DFT results

trigonal OsTc2Ta2Zr [P3m1, trigonal] by DFT-r2SCAN → formation energy per atom -0.57 eV per atom
tetragonal HgAg2Br4 [I-4, tetragonal] by DFT-HSE06 → theoretical minimum direct band gap 2.40 eV
monoclinic SiO2 [Cc, monoclinic], external pressure of 9 GPa by DFT-r2SCAN → theoretical E_g (direct) 6.851 eV [experiment: SiO2 (P42/mnm) at ambient pressure: optical gap = 8.75 eV (single crystal, 290 K, optical absorption threshold)]
rhombohedral Ga3Sr3Si2GeH3 [R3, rhombohedral] by PET-OMAD-S (machine-learned potential) → bulk elastic modulus 51 GPa
MoSi2-type PdTi2, +1.5% biaxial (001) strain at constant perpendicular cell length by DFT-PBEsol → theoretical energy band gap 0.00 eV
rhombohedral AlBN2 [R3m, rhombohedral], Zn_{Al}, on 1 of 7 sublattice sites by DFT-PBEsol (remark: doubtful: the moment doesn't fit the electron count, so bands are partly filled on this k-mesh) → net magnetic moment of the simulation cell (spin only) 0.665 μB, max. atomic spin moment m_s 0.086 μB
4H-ZnS, initialized in the P63mc phase by DFT (LDA) → volume per atom 18.6 Å³ per atom [experiment: volume = 19.81 Å³/atom (4-layer polytype, diffraction)]
orthorhombic TiNaCsO3 [Cmcm, orthorhombic] by r2SCAN+rVV10 → volume per atom 15.5 Å³ per atom
Li5Mg3N4 [P-43m] by DFT-r2SCAN → maximum local magnetic moment 0.22 μB, magnetic polarization J 0.10 T, absolute value of the spin polarization at E_F 98 %, min(E_non-FM) − E_FM 9 meV per magnetic atom
cubic ZrOSe [P2_13, cubic], temperature: 300 by Boltzmann equation in PET-OMAD (on a structure that the potential relaxed and DFT didn't) → mean free path above which phonons carry half of the heat at 300 K (Boltzmann transport, machine-learned potential) 32.3 nm
LuSI [Pmmn] by DFT-r2SCAN → maximum phonon frequency ω_max at the Gamma point (no NAC) 325 cm^-1, Raman shift of the strongest line from 120 to 400 cm⁻¹ 156 cm^-1, dS/dΩ of the strongest Raman line within 120–400 cm⁻¹ 303.7 10⁻⁹ per cm and steradian, total Raman efficiency S_tot in the 120–400 cm⁻¹ window without LO lines 548.0 10⁻⁹ per cm and steradian, fraction of the full spectrum's integrated Raman intensity due to the strongest line from 120 to 400 cm⁻¹ 35 %
cubic AuTaTi2 [Fm-3m, cubic] by DFT-r2SCAN → magnetization M 0.00 μ_B/atom
tetragonal ordered AlAs0.5Sb0.5 [P-4m2, tetragonal], external pressure of 1 GPa by WC → hole effective mass (harmonic mean over directions) 0.189 mₑ
rhombohedral Ca3GeS4 [R3m, rhombohedral] by DFT-HSE06 → formation energy per atom -1.80 eV per atom
trigonal Pb2SrN2 [P-3m1, trigonal] by DFT-r2SCAN → calculated density 8.34 g/cm3, E_coh 3.65 eV per atom
tetragonal ordered NaBr0.5Cl0.5 [P4/mmm, tetragonal] by rSCAN → hole effective mass (harmonic mean over directions) 1.141 mₑ, excess enthalpy over a mechanical mixture of Fm-3m NaCl and Fm-3m NaBr 12.79 meV per atom
hexagonal CaSi2 [P6_3/mmc, hexagonal] by r2SCAN+rVV10 → calculated density 2.57 g/cm3, E_coh 4.32 eV per atom, total DOS at the Fermi energy 0.334 per eV per atom [experiment: CaSi2 (C12, R-3m): density = 2.5 g/cm³]
C15 CaIr2 [Fd-3m], Pt substituting for Ir, 1 in 16 by DFT-PBEsol → ΔE_sub -0.81 eV
rhombohedral Bi2Au3K3 [R-3m, rhombohedral] by r2SCAN+rVV10 → calculated density 7.78 g/cm3, formation energy with respect to competing phases -19 meV per atom, E_coh 2.82 eV per atom
InAl2As2Sb [I-4m2] by PET-OMAD-S+D3(BJ) (machine-learned potential) → lowest ω_opt(Γ) (< 0 if imaginary) 56.87 cm^-1
triclinic Hg7O6Cl2 [P-1, triclinic] by r2SCAN+rVV10 → theoretical energy band gap 1.71 eV
tetragonal Li3NaSiO4 [P4_2, tetragonal] by DFT-r2SCAN → magnetization M 0.00 μ_B/atom
NaPd3Sn2 [P6mm] by DFT-r2SCAN → formation energy per atom -0.48 eV per atom
monoclinic PbPd2Ba2 [C2/c, monoclinic] by DFT-r2SCAN → calculated density 8.01 g/cm3, E_coh 3.68 eV per atom, total DOS at the Fermi energy 0.627 per eV per atom